First-principles data

Calculations on Mn<sub>5</sub>Si<sub>3</sub>O<sub>12</sub> garnet with LDA yield a volume per atom of 9.8 A^3/atom. Measurements on it find a volume of 10.40 Å³/atom (diffraction). Calculations on In<sub>3</sub>Al<sub>2</sub>GaP<sub>5</sub>Bi (space group #8) with PET-OMAD-S+D3(BJ) (machine-learned potential) yield a volume per atom of 23.7 A^3/atom.